Calculated properties

PBE0@PBE predicts that an atomically thin sheet of zirconium diselenide (ZrSe$_2$) has a calculated electronic band gap of 1.9 eV.
GW (G0W0 from PBE) predicts that zinc-blende AlP (F-43m) (+1.2% biaxial strain in the (001) plane) has a calculated electronic band gap of 2.2 eV. Experimentally, unstrained AlP (F-43m) has a band gap of 2.45 eV (300 K, indirect).
r2SCAN+rVV10 predicts that IrSeBr (Pmmn, #59) has a calculated electronic band gap of 0.0 eV.
HSE06@PBE predicts that InGaN2 (R3m) has a calculated electronic band gap of 1.2 eV. Experimentally, In0.5Ga0.5N (alloy, wurtzite, P63mc) has a band gap of 1.75 eV (film, 295 K, optical absorption).
HSE predicts that ordered Sr$_{0.5}$Ca$_{0.5}$TiO$_3$ (Pmc2$_1$, #26) has a calculated electronic band gap of 3.9 eV.
HSE03 predicts that γ-CuI (F-43m) has a calculated electronic band gap of 2.4 eV. Experimentally, it has a band gap of 3.1 eV (γ, direct).
GW (G0W0 from LDA) predicts that ordered Ge$_{0.25}$Si$_{0.75}$ (P$\bar{4}$m2, #115) has a calculated electronic band gap of 0.8 eV.
GGA-PBEsol gives zinc silicon nitride (ZnSiN$_2$) (R$\bar{3}$m, #166) (biaxially strained by +1% in the (11$\bar{2}$0) plane) a calculated electronic band gap of 2.1 eV.